Q: What does PET-OMat-S (machine-learned potential) give for tetragonal NbNi6Si in P4/mmm?
A: The elastic stiffness coefficient c44 is 114.9 GPa, the Hill-averaged Poisson ratio is 0.324, the polycrystalline P-wave velocity is 6.224 km/s, the v_t (polycrystal) is 3.178 km/s and the Debye temperature (elastic) is 468.6 K.

Task: estimate the MACE-MPA-0 (machine-learned potential) result for tetragonal Cr2Rh3 in I4/mmm.
Answer: elastic stiffness coefficient c44 134.7 GPa, Hill-averaged Poisson ratio 0.251, polycrystalline P-wave velocity 5.896 km/s, v_t (polycrystal) 3.399 km/s and Debye temperature (elastic) 472.7 K

Q: What does SevenNet-0 (machine-learned potential) give for trigonal Sc2O2S (scandium oxysulphide) in P-3m1?
A: The elastic stiffness coefficient c44 is 64.91 GPa, the Hill-averaged Poisson ratio is 0.309, the polycrystalline P-wave velocity is 7.621 km/s, the v_t (polycrystal) is 4.006 km/s and the Debye temperature (elastic) is 557.5 K.

Task: estimate the PET-MAD-S 1.6 (machine-learned potential) result for rhombohedral Ga3Al4P6As in R3m.
Answer: elastic stiffness coefficient c44 41.15 GPa, Hill-averaged Poisson ratio 0.249, empirically estimated Vickers hardness 7.044 GPa, polycrystalline P-wave velocity 6.501 km/s, v_t (polycrystal) 3.757 km/s and Debye temperature (elastic) 452.0 K

Q: What does MACE-MPA-0 (machine-learned potential) give for Zr4C2TeSe in P-6m2?
A: The elastic stiffness coefficient c44 is 96.67 GPa, the Hill-averaged Poisson ratio is 0.258, the polycrystalline P-wave velocity is 6.112 km/s, the v_t (polycrystal) is 3.489 km/s and the Debye temperature (elastic) is 445.7 K.

Task: estimate the PET-MAD-S 1.6 (machine-learned potential) result for rhombohedral PbSnPo2 in R-3m.
Answer: elastic stiffness coefficient c44 31.84 GPa, Hill-averaged Poisson ratio 0.366, polycrystalline P-wave velocity 2.505 km/s, v_t (polycrystal) 1.150 km/s and Debye temperature (elastic) 117.1 K

Task: estimate the SevenNet-0 (machine-learned potential) result for LaCdPS in R-3m.
Answer: elastic stiffness coefficient c44 26.63 GPa, Hill-averaged Poisson ratio 0.355, polycrystalline P-wave velocity 4.281 km/s, v_t (polycrystal) 2.029 km/s and Debye temperature (elastic) 232.6 K

Task: estimate the LDA result for tetragonal CsPb2F5 in I4/mmm.
Answer: elastic stiffness coefficient c44 -1.06 GPa

Q: What does PET-OMat-S (machine-learned potential) give for tetragonal CaMg6In2 in P4/mmm?
A: The elastic stiffness coefficient c44 is 19.01 GPa and the Hill-averaged Poisson ratio is 0.325.

Q: What does MACE-MPA-0 (machine-learned potential) give for tetragonal Hf4CuZn in P4/mmm?
A: The elastic stiffness coefficient c44 is 86.76 GPa, the Hill-averaged Poisson ratio is 0.296, the polycrystalline P-wave velocity is 3.966 km/s, the v_t (polycrystal) is 2.136 km/s and the Debye temperature (elastic) is 264.8 K.

Task: estimate the PET-MAD-S 1.6 (machine-learned potential) result for rhombohedral Y3Sc2Al2N7 in R-3m.
Answer: elastic stiffness coefficient c44 125.8 GPa, Hill-averaged Poisson ratio 0.240, polycrystalline P-wave velocity 8.036 km/s, v_t (polycrystal) 4.702 km/s and Debye temperature (elastic) 681.1 K

Task: estimate the GFN1-xTB (tight binding) result for InP in P63/mmc.
Answer: elastic stiffness coefficient c44 72.49 GPa, Hill-averaged Poisson ratio 0.294, polycrystalline P-wave velocity 5.051 km/s, v_t (polycrystal) 2.728 km/s and Debye temperature (elastic) 330.8 K
When InP (F-43m) is measured, the Poisson's ratio is 0.292 (isotropic average of measured elastic constants), the longitudinal speed of sound is 5.13 km/s and the Debye temperature is 420 K. When InP (zincblende, F-43m) is measured, the transverse speed of sound is 3.103 km/s (300 K, one of two shear modes).

Q: What does MACE-MPA-0 (machine-learned potential) give for rhombohedral ZnAl4As4Te in R3m (same cell size and shape as ZnAl4As4Se)?
A: The elastic stiffness coefficient c44 is 25.98 GPa, the Hill-averaged Poisson ratio is 0.345, the polycrystalline P-wave velocity is 5.521 km/s, the v_t (polycrystal) is 2.684 km/s and the Debye temperature (elastic) is 313.9 K.

Task: estimate the HSE06 result for tetragonal Rb2NiCl5 in I4mm.
Answer: elastic stiffness coefficient c44 6.55 GPa, largest atomic spin magnetic moment 0.963 Bohr magnetons, Hill-averaged Poisson ratio 0.285, polycrystalline P-wave velocity 2.635 km/s, v_t (polycrystal) 1.444 km/s and Debye temperature (elastic) 152.7 K

Task: estimate the PET-OMat-S (machine-learned potential) result for rhombohedral Ge7SSe5Te in R3m.
Answer: elastic stiffness coefficient c44 26.96 GPa, Hill-averaged Poisson ratio 0.256, polycrystalline P-wave velocity 3.423 km/s, v_t (polycrystal) 1.960 km/s and Debye temperature (elastic) 224.2 K

Task: estimate the r2SCAN result for tetragonal Be2CuGaS4 in I-42m.
Answer: elastic stiffness coefficient c44 67.19 GPa, Hill-averaged Poisson ratio 0.270, polycrystalline P-wave velocity 6.785 km/s, v_t (polycrystal) 3.811 km/s and Debye temperature (elastic) 495.1 K